Calculations on tetragonal AgCd2InS4 (space group I-42m) (-1.5% biaxial strain in the (001) plane) with DFT-LDA yield a lowest optical-branch frequency at the BZ center (negative for an imaginary mode) of 41.47 cm⁻¹.

Calculations on tetragonal PdRhGeO6 (space group P4_2nm) with r²SCAN yield a valence-band effective DOS at 300 K of 2.1e+20 cm⁻³, a splitting between the top valence band and the next same-spin band of 0.00 eV and an absolute VBM↑–VBM↓ separation of 0.15 eV.

With r²SCAN, we obtain for triclinic SrCa3Rh (space group P-1) an elastic constant C24 of -2.6 GPa, an elastic constant C25 of -3.7 GPa, an elastic constant C26 of 1.5 GPa, an elastic constant C34 of 1.9 GPa, an elastic constant C35 of -4.2 GPa and an elastic constant C36 of -2.8 GPa.

With r²SCAN, we obtain for orthorhombic Ta5WCo6 (space group Immm) an isotropic Poisson ratio (VRH) of 0.397, a polycrystalline longitudinal sound velocity of 4.709 km s⁻¹, a v_t (polycrystal) of 1.946 km s⁻¹ and a Θ_D (elastic) of 273.5 K.

Calculations on melt-quenched amorphous 90SiO2·10CaO with r2SCAN+rVV10 (remark: a learned potential made the glass; the cells have voids; this method failed its lab check; its conductivities tend to be low) yield a vibrational thermal conductivity at 600 K in the Allen–Feldman model of 1.09 W/mK.

Calculations on a N self-interstitial (N_i) in β-copper(I) thiocyanate (space group P6_3mc) with HSE yield a (0/−1) acceptor level above the valence band of 0.84 eV, a (0/−1) acceptor level below the conduction band of 2.36 eV, a (−1/−2) double acceptor level above the valence band of 2.07 eV and a (−1/−2) double acceptor level below the conduction band of 1.13 eV.

With r²SCAN, we obtain for cubic TiFe4Pt (space group F-43m) a n(Ti 3d) per atom summed over filled states of 2.9, an occupied Ti 3d band center relative to the Fermi level of -1.99 eV, a n(Fe 3d) per atom summed over filled states of 6.8, an occupied Fe 3d band center relative to the Fermi level of -2.58 eV, a n(Pt 5d) per atom summed over filled states of 9.0 and an occupied Pt 5d band center relative to the Fermi level of -3.72 eV.

With r²SCAN, we obtain for the (001) surface of Ta4W3Fe (space group Pmmm) (ending in TaW over TaW and TaW) a work function of 4.87 eV.

With r²SCAN, we obtain for PdGe on an InGaP2(110) substrate an interfacial energy γ of 0.81 J m-2.

Calculations on rhombohedral Ca2TaWO6 (space group R3) with r2SCAN+U yield an O c-axis RMS displacement at 298 K of 0.100 Å and a r.m.s. amplitude of thermal vibration of O transverse to the c-axis at T = 298 K of 0.085 Å.

With rVV10, we obtain for PSiF7 (space group P-1) (remark: doubtful) an electron effective mass of 2.24 m_e.

With r2SCAN+rVV10, we obtain for orthorhombic Sr2ScAlSe5 (space group Cmc2_1) an elastic constant C11 of 108 GPa, an elastic constant C12 of 25.9 GPa, an elastic constant C13 of 31.3 GPa, an elastic constant C22 of 66.6 GPa, an elastic constant C23 of 36.2 GPa and an elastic constant C33 of 67.6 GPa.

Calculations on trigonal Ba5Cr5O14 (space group P-3m1) with r2SCAN+U yield a maximum on-site magnetic moment of 2.33 Bohr magnetons, a spontaneous magnetization of 0.00 T and an energy of the lowest non-ferromagnetic order relative to the ferromagnetic state of -77 meV per magnetic atom. Measurements on it find an ordered moment of 1.4 μB (5-layer polytype, for Cr, 5 K, neutron powder diffraction).

Calculations on the S vacancy (V_S) in monoclinic BiIn2GaS6 (space group P2_1/m) (site 2e at 0.01 0.25 0.78) with r2SCAN+rVV10 with HSE06 band edges (remark: further charges may be stable) yield a ZPL (e⁻ capture at q = +1) of 1.47 eV, a reorganization energy for electron capture by the q = +1 defect of 0.63 eV, an average phonon energy for electron capture in charge state +1 of 14 meV, a S (Huang–Rhys, lower bound) for e⁻ capture at q = +1 of 44.4, a classical electron capture barrier for charge state +1 of 0.28 eV and a luminescence band maximum for radiative capture of an electron by the defect with charge +1 of 0.84 eV.

Calculations on melt-quenched amorphous La0.49Hf0.26Ba0.25O1.229N0.184 with r2SCAN+rVV10 (remark: a learned potential made the glass; this method failed its lab check; its conductivities tend to be low) yield a vibrational thermal conductivity at 100 K in the Allen–Feldman model of 0.387 W/mK, a vibrational thermal conductivity at 150 K in the Allen–Feldman model of 0.493 W/mK, a vibrational thermal conductivity at 200 K in the Allen–Feldman model of 0.563 W/mK, a vibrational thermal conductivity at 250 K in the Allen–Feldman model of 0.609 W/mK, a vibrational thermal conductivity at 400 K in the Allen–Feldman model of 0.676 W/mK and a vibrational thermal conductivity at 500 K in the Allen–Feldman model of 0.695 W/mK.

With HSE, we obtain for rhombohedral Co3B7O13Cl(11-20) (space group R3c) (terminated by half a plane of O over B (out of B2O2), O, half a plane of Co2O2, half a plane of B, half a plane of Co2O2, O, BO2 (out of B2O2), half a plane of O and 4 O, from the bulk band edges) a surface electron affinity (EA) of 2.50 eV.

Calculations on cubic CoRh3 (space group Pm-3m) with r²SCAN yield an EFG V_zz (Co) of 0.00 ×10²¹ V/m², an EFG V_zz (Rh) of 0.91 ×10²¹ V/m² and a Rh-site field-gradient asymmetry parameter of 0.00.

Calculations on the interface of β-Al0.75In0.5Ga0.75O3 with β-Al0.25In0.5Ga1.25O3, (010) orientation, at the in-plane lattice constant of β-Al0.75In0.5Ga0.75O3 with a dielectric-dependent hybrid + spin-orbit coupling (remark: this method failed a lab check: barrier for holes) yield a valence band lineup (first layer measured from the second layer) of -0.110 eV.

Calculations on an O self-interstitial (O_i) in monoclinic Ag2Ti4O9 (space group C2/m) with r2SCAN with HSE06 band edges (remark: further charges may be stable) yield a (+1/0) donor level above the valence band of 0.79 eV, a (+1/0) donor level below the conduction band of 2.38 eV, a (0/−2) transition level above the valence band of 1.20 eV and a (0/−2) transition level below the conduction band of 1.97 eV.

Calculations on monoclinic CaCuV2O7 (space group P2/c) with HSE yield a computed minimum vertical gap between the valence and conduction bands of 3.68 eV.

Calculations on Au2AgPd2Sn (space group P-4m2) with PET-OMat-S (machine-learned potential) yield a lowest optical-branch frequency at the BZ center (negative for an imaginary mode) of 54.52 cm⁻¹.

With r²SCAN, we obtain for Pt7InSb2 (space group I4/mmm) a volume per atom of 18.1 Å3/atom.

Calculations on tetragonal Ba4LaO5 (space group I4) with r²SCAN yield an E_f of -2.83 eV per atom.

Calculations on cubic CaScAl4 (space group F-43m) with r²SCAN yield an average Bader charge of Ca of 1.24 e, an average Bader charge of Sc of 1.37 e and an average Bader charge of Al of -0.65 e.